Simulation summary

La₃ZrP₅ in P6₃/mcm, hexagonal | DFT (r2SCAN) | ε2 at 3 eV excluding the intraband (Drude) term: 13 | ε2 at 5 eV excluding the intraband (Drude) term: 11
La₂CoO₅ in P1, triclinic | r2SCAN+U | largest magnetic moment from the spin density integrated over an atomic sphere: 2.26 μB
V₂OF₅ in P1, triclinic, at 600 kelvin | r2SCAN+U | median MFP of heat-carrying phonons: 6.1 nm | κ-weighted median phonon speed: 3.1 km/s | thermal-conductivity-weighted median phonon lifetime: 1.8 ps
Pd₂Se₃ in Pbcn, orthorhombic | DFT (r2SCAN) | formation energy per atom: -0.29 eV atom⁻¹
CrPO₄ (chromium phosphate) in P1̄, triclinic | hybrid DFT (HSE06) | maximum magnitude of the atomic-sphere moment μ(Cr): 2.42 μB; vs measured: CrPO4 (Cmcm): ordered moment = 2.55 μB (for Cr, 5 K, powder neutron diffraction)
ZnPtCl₆ in C2, monoclinic | r2SCAN+rVV10 | electron occupation of the 3d subshell per zinc atom: 10 | Zn 3d-band center vs. VBM (occupied states): -5.20 eV | electron occupation of the 5d subshell per platinum atom: 8.0 | Pt 5d-band center vs. VBM (occupied states): -3.62 eV | electron occupation of the 3p subshell per chlorine atom: 5.4 | Cl 3p-band center vs. VBM (occupied states): -2.21 eV
Sr₃Zn₂Al₂ in Pbcm, orthorhombic | DFT (r2SCAN) | orbital-resolved DOS at EF for Sr 4d (eV⁻¹ per Sr atom): 0.38 | orbital-resolved DOS at EF for Zn 3d (eV⁻¹ per Zn atom): 0.006 | orbital-resolved DOS at EF for Al 3p (eV⁻¹ per Al atom): 0.45
Pb₂CdS₂Se in Cm, monoclinic, (001) biaxial strain, ε = +2% | DFT (PBEsol) | frequency of the lowest Γ-point optical mode (negative values denote imaginary frequencies): 34.19 cm-1
SiC6As2H18Cl4 in P21/c | r2SCAN+rVV10 | bulk elastic modulus: 12 GPa
BaSbSe₂F in P1̄, triclinic, electrons | HSE06 + spin-orbit coupling | thermoelectric power (TEP) at 300 K with doping of 1e+18 per cubic centimetre: -479 μV K⁻¹ | thermoelectric power (TEP) at 300 K with doping of 1e+19 per cubic centimetre: -281 μV K⁻¹ | thermoelectric power (TEP) at 300 K with doping of 1e+20 per cubic centimetre: -98 μV K⁻¹ | thermoelectric power (TEP) at 300 K with doping of 1e+21 per cubic centimetre: -43 μV K⁻¹
Ca₂Ag₇Zn in P4̄m2, tetragonal | DFT (r2SCAN) | Drude plasma energy ħΩ_p: 5.32 eV | Fermi-surface rms average of vF: 7.66 ×10⁵ m/s | product of resistivity and mean free path: 14.5 ×10⁻¹⁶ Ω m² | lowest Drude plasma frequency: 4.92 eV | maximum plasma frequency: 6.05 eV | ρ × λ (best axis): 11.6 ×10⁻¹⁶ Ω m²
Ti₃Rh₂Au in P4/mmm, tetragonal | r2SCAN + spin-orbit coupling | Rh orbital moment for magnetization along the c axis: 0.000 μB | Au orbital moment for magnetization along the c axis: 0.008 μB | orbital moment per Rh atom (M ∥ a): 0.002 μB | orbital moment per Au atom (M ∥ a): -0.003 μB
CaZrO₃ (calcium zirconate) in R3c, rhombohedral, at 300 kelvin | DFT (r2SCAN) | cubic force at classical thermal amplitudes (% of harmonic): 15 | percent of heat-carrying phonon scattering due to four-phonon processes: 4 | percent of lattice heat conduction due to interband phonon tunneling: 5
ordered CdTe₀.₇₅Se₀.₂₅ in R3m, rhombohedral | r2SCAN+rVV10 | formation energy relative to the convex hull: 14 meV/atom | cohesion energy: 2.50 eV atom⁻¹ | D_calc: 5.74 g cm⁻³ | formation energy with SOC: -0.549 eV atom⁻¹
Lu2SnAt2 in R-3m | r2SCAN+rVV10 | zz component of the Lu electric-field-gradient tensor in its principal axis system: 1.64 ×10²¹ V/m² | ηQ(Lu): 0.00 | magnitude of the Lu quadrupole coupling constant: 138 MHz | position of the highest-frequency peak in the lutetium NQR spectrum: 29.6 MHz | zz component of the Sn electric-field-gradient tensor in its principal axis system: 0.37 ×10²¹ V/m² | ηQ(Sn): 0.00
Cs2TiF6 in Fm-3m, holes | r2SCAN + spin-orbit coupling (remark: The holes are so heavy that they may hop rather than move in bands, which the calculation assumes) | thermoelectric power (TEP) at 900 K with doping of 1e+18 per cubic centimetre: 962 μV K⁻¹ | thermoelectric power (TEP) at 900 K with doping of 1e+19 per cubic centimetre: 763 μV K⁻¹ | thermoelectric power (TEP) at 900 K with doping of 1e+20 per cubic centimetre: 565 μV K⁻¹ | thermoelectric power (TEP) at 900 K with doping of 1e+21 per cubic centimetre: 367 μV K⁻¹
LaNpN3 in Pnma | DFT (r2SCAN) | energy offset ΔE to the next same-spin valence band: 0.00 eV
Nd2Al3Si in P6/mmm | DFT (r2SCAN) | rigidity modulus: 60 GPa | Young's modulus: 143 GPa
BaMg12Au6 in R-3m | DFT (r2SCAN) | formation energy per atom: -0.48 eV atom⁻¹
CaAg₂Ga₃ in C2/m, monoclinic | DFT (r2SCAN) | formation energy per atom: -0.22 eV atom⁻¹
Ba₂Ir₂In in C2/c, monoclinic | DFT (r2SCAN) | bulk elastic modulus: 61 GPa
K₃LaBi₂S₆ in C2/m, monoclinic | r2SCAN+rVV10 | conduction-band density-of-states effective mass: 1.4 m₀ | electron effective density of states (Nc) at 300 K: 4e+19 cm^-3 | energy offset of the second conduction band from the first: 0.74 eV | mh: 1.7 m₀ | valence band DOS mass: 6.7 m₀ | effective density of states at the valence band edge at 300 K: 4.4e+20 cm^-3
ordered Cd₀.₅Zn₀.₅S₀.₇₅Se₀.₂₅ in Cmm2, orthorhombic | DFT (r2SCAN) | formation energy per atom: -0.86 eV atom⁻¹
fcc argon in Fm3̄m, cubic, under 1.5 GPa | rVV10 (remark: doubtful) | directionally averaged hole effective mass (harmonic mean): 1.751 m₀
Pt₂VTeSe₅ in Cm, monoclinic | MACE-MPA-0 (machine-learned potential) | bulk elastic modulus: 35 GPa
CaBeP in P63/mmc | hybrid DFT (HSE06) | calculated energy band gap: 0.00 eV
Ga₂SiTe in I4̄2d, tetragonal, at 300 kelvin | r2SCAN+rVV10 | 50% quantile of the κL-weighted phonon frequency distribution for a 100 nm grain size: 62 cm-1 | 90% quantile of the κL-weighted phonon frequency distribution for a 100 nm grain size: 127 cm-1
Bi₅In₂O₁₂ in C2/m, monoclinic | DFT (r2SCAN) | electron occupation of the 6s subshell per bismuth atom: 1.6 | occupied Bi 6s band center relative to the Fermi level: -8.68 eV | electron occupation of the 6p subshell per bismuth atom: 1.3 | occupied Bi 6p band center relative to the Fermi level: -3.95 eV | electron occupation of the 5s subshell per indium atom: 0.5 | occupied In 5s band center relative to the Fermi level: -5.27 eV
Ca2Bi2O2S3 in C2/m, (20-1) surface, ending in S over Bi | DFT (r2SCAN) | outward relaxation of surface S atoms relative to the slab center: -0.67 Å
La2YRhO6 in P21/c | r2SCAN+rVV10 | magnetic moment per atom: 0.00 Bohr magnetons per atom
Sr₈Sb₄OF₂ in I4/mmm, tetragonal, electrons | r2SCAN + spin-orbit coupling | (PF/τ)_max (300 K): 4.6 ×10¹⁰ W/(m K² s) | (PF/τ)_max (600 K): 12 ×10¹⁰ W/(m K² s) | (PF/τ)_max (900 K): 21 ×10¹⁰ W/(m K² s)
TaRh₂Pt in P4/mmm, tetragonal | DFT (r2SCAN) | calculated Eg (with SOC): 0.00 eV